1. barium gold antimonide (BaAu3Sb) in Cmcm, orthorhombic: r2SCAN+rVV10 permittivity at 633 nm (ε1) -0.88, permittivity at 633 nm (ε2) 17
2. rock salt HfN: r2SCAN meta-GGA formation energy -1.88 eV/atom [experiment: formation enthalpy -88.24 kcal/mol (cubic)]
3. Zr-Ti-Ag compound ZrTiAg4 in P4/mmm, tetragonal: r2SCAN meta-GGA log moment slope with log volume 1.43, hydrostatic bulk modulus 117 GPa
4. potassium iron iodide (KFe2I8) in C2/m, monoclinic: r2SCAN+U+rVV10 mean Bader basin volume (K) 23.3 Å³, mean Bader basin volume (Fe) 14.2 Å³, mean Bader basin volume (I) 52.8 Å³
5. barium calcium zinc arsenide (BaCaZnAs2) in Cmc21, orthorhombic: r2SCAN meta-GGA calculated band gap 0.85 eV
6. In5Ge5Si5AsP4 in Pmn21, orthorhombic: a fit to the RPA's screening (on r2SCAN's bands) inverse range of the screening 1.19 Å⁻¹
7. C18H15CrNO3 in P-1, triclinic, missing hydrogen atom (v_H), 2i site, fractional coordinates 0.18, 0.81, 0.85, in equilibrium with the competing phases the host would decompose into: r2SCAN+rVV10 with HSE06 band edges (remark: further charges may be stable) formation energy with Fermi level in mid gap 2.09 eV
8. In4AlPAs4 in Imm2, +2% uniaxial strain along [100]: PET-OMAD-S (machine-learned potential) lowest optical phonon at the zone centre (negative if imaginary) 44.10 cm⁻¹
9. silver nickel chromium fluoride (AgNiCrF6) in P-31c, trigonal: r2SCAN+U effective density of valence states at 300 K 9.9e+20 per cm³, distance to the next valence band of its spin 0.00 eV, distance to the valence top of the other spin 0.07 eV
10. GaN with an a-Sr0.5Ti0.5O0.91N0.39 overlayer: r2SCAN with hybrid band edges (remark: a learned potential made the glass) hole barrier -0.276 eV
11. C4H6BCrF5N2 in C2/c: HSE06 hybrid DFT calculated least direct gap 4.34 eV
12. Ba2ZnF6 in Cmce: r2SCAN meta-GGA electron mass (along b) 0.57 m_e, electron mass (along c) 0.57 m_e, electron mass (along a) 0.77 m_e
13. C26H42Cl4N4O in P1, triclinic: HSE06 hybrid DFT calculated least direct gap 4.06 eV, calculated band gap with spin-orbit coupling 4.04 eV
14. potassium silver gallium fluoride (KAgGaF6) in C2, monoclinic: r2SCAN meta-GGA field gradient Vzz (Ga) 3.47 ×10²¹ V/m², field gradient's asymmetry (Ga) 0.47, quadrupole coupling size (Ga) 14.4 MHz, highest NQR line (Ga) 7.44 MHz
15. Al4Ga2N3P3 in Cm, monoclinic: HSE06 hybrid DFT formation energy -0.69 eV/atom
16. RbK3Zn2Se4 in Cm: HSE06 hybrid DFT density 3.515 g/cm³, mean distance to the nearest neighbour 2.857 Å, lattice constant a 15.09 Å, lattice constant b 6.521 Å, lattice constant c 7.052 Å, β of the conventional cell 117.9 °
17. β-PbO in Pbcm, orthorhombic, pressure: 0.5 GPa: r2SCAN+D3(BJ) volume 19.0 Å³/atom [experiment: PbO (Pbcm) at ambient pressure: volume 19.22 Å³/atom (diffraction)]
18. film of V(110) on MoN-terminated δ-MoN-type MoN(11−20): r2SCAN+rVV10 (remark: this method failed its lab check) work of separation 5.16 J/m², work of adhesion (at most twice the metal's surface energy) 5.16 J/m², contact angle 40 degrees
19. sodium thallium iron bromide (NaTlFeBr5) in C2/c, monoclinic: r2SCAN+U+rVV10 calculated band gap 1.77 eV
20. manganese indium tin sulfide (MnIn4SnS8) in R3m, rhombohedral: r2SCAN meta-GGA states at Fermi level with spin-orbit coupling 0.08 per eV per atom
21. K3Se3Cl in Amm2, orthorhombic: r2SCAN+rVV10 bulk modulus 19 GPa
22. Sc-Ni-Sn compound Sc4Ni2Sn5 in P2/m, monoclinic: r2SCAN meta-GGA interband ε2 (3 eV) 17, interband ε2 (5 eV) 8.1
23. rubidium potassium plutonium oxide (Rb2K2PuO6) in C2/m, monoclinic: r2SCAN shifted to the HSE06 gap calculated onset above band gap 1.18 eV, onset of direct absorption at 10 per μm 3.94 eV, direct absorption at 589 nm 0.00 per μm, efficiency of an ideal solar cell 0.5 μm thick by direct absorption 1.9 %
24. Y-Ir-Cu compound Y2Ir2Cu in Immm, orthorhombic: PBEsol with spin–orbit coupling plasma energy 3.5 eV, root mean square Fermi speed 0.35 ×10⁶ m/s, states of both spins at Fermi level 0.72 per eV per atom, electron phonon coupling lambda 0.52, transport electron phonon coupling 0.51, phonon energy below which half of the transport coupling lies 11 meV